First-principles data

Calculations on perovskite SrHfS3 (space group Pnma) with r2SCAN+rVV10 yield a ρ_calc of 5.23 g/cc, a signed distance to the hull of all other phases (positive above) of 11 meV per atom and a cohesion energy of 5.68 eV atom⁻¹.
With r2SCAN+rVV10, we obtain for Rb4NaTl3I8 (space group R-3m) a distance to the convex hull of 22 meV per atom, a cohesion energy of 2.73 eV atom⁻¹, a ρ_calc of 4.67 g/cc and a ΔE_f with SOC of -1.247 eV atom⁻¹.
With r2SCAN+rVV10, we obtain for KNa2DyCl6 (space group R3) an in-plane (ab) electron effective mass of 8.2 mₑ and a m_e*[001] of 13 mₑ.
With r2SCAN+rVV10, we obtain for In2SiTe5 (space group C2) a cell volume per atom of 34 A^3/atom.
Calculations on β-silver iodate with r2SCAN+rVV10 yield a bulk modulus B of 44 GPa.
With r2SCAN+SOC, we obtain for hole carriers in ScGa7N8 (space group Cm) a maximum PF/τ at 300 K of 17 ×10¹⁰ W/(m K² s), a maximum PF/τ at 600 K of 39 ×10¹⁰ W/(m K² s) and a maximum PF/τ at 900 K of 47 ×10¹⁰ W/(m K² s).
With r2SCAN, we obtain for orthorhombic inverse perovskite Ca3GeO (space group Pnma) an EFG V_zz (Ge) of -1.71 ×10²¹ V/m², an EFG asymmetry parameter η at the Ge site of 0.80, an abs(C_Q) for Ge of 8.10 MHz, a highest ν_NQR(Ge) of 1.28 MHz, an EFG V_zz (O) of 0.062 ×10²¹ V/m² and an EFG asymmetry parameter η at the O site of 0.87.
Calculations on La2GeH2 (space group I4/mmm) with r2SCAN yield a ρ_calc of 6.09 g/cc, a signed distance to the hull of all other phases (positive above) of 31 meV per atom, a cohesion energy of 4.09 eV atom⁻¹ and a N(E_F) of 0.30 per eV per atom.
With r2SCAN+rVV10, we obtain for CuTcI6 (space group C2/m) an abs(m_spin) on Cu (SOC) of 0.31 μ_B and an abs(m_spin) on Tc (SOC) of 2.15 μ_B.
With PET-OMat-S+D3(BJ) (machine-learned potential), we obtain for MoCr (space group Fd-3m) a cell volume per atom of 13 A^3/atom.
With r2SCAN, we obtain for orthorhombic barium titanate a cell volume per atom of 13 A^3/atom. Experimentally, it has a volume of 12.87 Å³/atom (diffraction).
Calculations on SrZn2Bi2 (space group P-3m1) with r2SCAN yield a min. optical phonon freq. at Γ (imag. as negative) of 29.80 1/cm.
Calculations on MgAg2Zn6 (space group Immm) with r2SCAN yield an imaginary part of the interband dielectric function at 3 eV of 11 and an imaginary part of the interband dielectric function at 5 eV of 2.4.
With SevenNet-l3i5 (machine-learned potential), we obtain for YTiCu3Pd3 (space group Pm) a bulk modulus B of 121 GPa.
With PET-MAD-S 1.6 (machine-learned potential), we obtain for Cd2Mg2SeS3 (space group C2) a bulk modulus B of 56 GPa.
Calculations on Ba4Sr4Ca4H5F19 (space group P-42m) with HSE06 yield a cell volume per atom of 17 A^3/atom.